With DFT-HSE06, we obtain for KNaMg2As2 in #99 a computed lowest direct band-gap energy E_dir of 1.646 eV, a G_Hill of 16.22 GPa, a Hill-averaged Young's modulus of 41.34 GPa, an elastic tensor component C11 of 76.04 GPa, an elastic tensor component C12 of 7.58 GPa and an elastic tensor component C13 of 19.01 GPa.
Calculations on Li5NI2 in #71 with r2SCAN + spin-orbit coupling yield a r2SCAN band gap with spin-orbit coupling of 2.91 eV.
With DFT-r2SCAN, we obtain for an isolated Ni impurity in tetragonal Nb5Ge3 (remark: it replaces Ge; with a chemical potential of -1.01 eV for the replaced atom) a ΔH_sol (elemental solute reference) of -0.61 eV.
With DFT-r2SCAN, we obtain for Li2YGe2 in I4/mmm a bulk modulus K of 55 GPa.
With DFT-r2SCAN, we obtain for BaAgPdF6 in #1 an average Bader volume of Ag of 18.7 Å^3, an average Bader volume of Ba of 21.7 Å^3, an average Bader volume of Pd of 12.4 Å^3 and an average Bader volume of F of 12.6 Å^3.
With DFT-r2SCAN, we obtain for Sr16Cu8O23 in #2 a m_h* at 17° from [111] of 3.6 mₑ.
With DFT-HSE06, we obtain for scheelite-type scandium orthovanadate a computed bandgap energy of 3.9 eV. In the lab, ScVO4 (I41/amd) shows an optical gap of 3.49 eV (77 K, lowest band of the luminescence excitation spectrum).
With DD-r2SCANH, we obtain for Sc2S3 (discandium trisulfide) in #11 a computed lowest direct band-gap energy E_dir of 2.739 eV. Measurements on Sc2S3 (Fddd) find a band gap of 2.78 eV.
Calculations on Sr2Ca2SbBiO in I4mm (+1% uniaxial strain along [001]) with DFT-PBEsol yield a lowest ω_opt(Γ) (< 0 if imaginary) of 62.61 1/cm.
With DFT-r2SCAN, we obtain for RuRhAl2 in P4/mmm a resistivity–mean free path product along the worst axis of 12.2 ×10⁻¹⁶ Ω m².
With DFT-r2SCAN, we obtain for Pt7Ge2B2 in Cmmm a CIE L* of 80, a redness (a*) of 0.00, a b* (CIELAB color) of 3 and a C* of 3.
With HSE06 + spin-orbit coupling, we obtain for holes in the valence band of InSe3 in #1 a maximum S²σ/τ at 300 K of 9.7 ×10¹⁰ W/(m K² s), a maximum S²σ/τ at 600 K of 28 ×10¹⁰ W/(m K² s) and a maximum S²σ/τ at 900 K of 37 ×10¹⁰ W/(m K² s).
With r2SCAN+U, we obtain for PuO(OH) in #11 a largest local spin moment inside an integration sphere of 4.40 μ_B.
With r2SCAN + spin-orbit coupling, we obtain for Ag5VO4F2 in Amm2 (remark: The undoped crystal's own electrons and holes change the coefficient by 10 μV/K or more up to 10¹⁹ per cm³ at 900 K, and the second set's often at heavier doping and lower temperature too. Those values hang on the gap, and on giving electrons and holes the same relaxation time. r2SCAN usually makes a gap too narrow. HSE06 gives these bands a gap of 1.97 eV) a S (undoped, τ ∝ 1/DOS, 600 K) of -707 μV/K and a S (undoped, τ ∝ 1/DOS, 900 K) of -516 μV/K.
Calculations on NaHgAsO4 in Cmcm with DFT-r2SCAN yield a computed bandgap energy of 1.9 eV.
With mTASK, we obtain for BeCdSi2As4 in #82 a harmonic average of the effective mass of holes over crystal directions of 0.251 mₑ.
Calculations on CsCeFeSe3 in #63 with r2SCAN+rVV10 yield a DOS at the Fermi level of 0.19 per eV per atom.
Calculations on a (100)-oriented VMnNiPt surface in #47 (top layer VPt, then MnNi and, on the other side, top layer MnNi, then VPt) with DFT-r2SCAN yield a γ_avg of 2.40 J m-2 and an average tensile surface stress (τ_11 + τ_22)/2 of 1.4 N/m.
With DFT-r2SCAN, we obtain for Ti2Pd2Pt in Cmcm an unscreened free-carrier plasma energy ħω_p of 2.96 eV, a smallest principal value of unscreened ħω_p of 2.37 eV, an energy of the lowest-lying plasmon of 11.54 eV, a solar absorptance of an opaque sample of 47 %, a light transmittance τ_v of a 10 nm layer of 20 % and a spectral extent of optical hyperbolicity of 0.00 eV.
Calculations on PmCu3S3 in #148 with r2SCAN shifted to the HSE06 gap (remark: 4f levels left out) yield a computed onset–gap separation (E_onset − E_gap) of 0.56 eV, a threshold energy for direct absorption of 10 per micrometer of 2.64 eV, an absorption coefficient at 589 nm from direct transitions of 0.00 per μm and a theoretical maximum power conversion efficiency of a 0.5 μm thick solar cell from direct absorption of 10.4 %.
Calculations on AgCu2PO4 in #129 with r2SCAN+rVV10 yield an E_f of -1.2 eV atom⁻¹.
With r2SCAN with HSE06 band edges, we obtain for interstitial H in SrSnTeO6 in P312 (in the growth that favours it most) a formation energy E_f of the defect with charge +1 for a Fermi level at the top of the valence band of -2.25 eV and a formation energy E_f of the defect with charge -1 for a Fermi level at the top of the valence band of 5.39 eV.
Calculations on In4Al2PAs5 in P3m1 with PET-OMat-S+D3(BJ) (machine-learned potential) yield a G_Hill of 28.83 GPa, a Hill-averaged Young's modulus of 74.72 GPa, an elastic tensor component C11 of 100.9 GPa, an elastic tensor component C12 of 45.71 GPa, an elastic tensor component C13 of 33.34 GPa and an elastic tensor component C33 of 122.6 GPa.
Calculations on Ta3Nb4W4 in #12 with DFT-r2SCAN (remark: metallic, and in good metals electrons carry most of the heat) yield a bulk/shear modulus ratio of 3.86, a longitudinal speed of sound of 4.60 km s⁻¹, a transverse sound velocity of 2.02 km s⁻¹, an average sound velocity of 2.28 km s⁻¹, a Θ_D of 263 K and a minimum phonon thermal conductivity of 0.72 W m-1 K-1.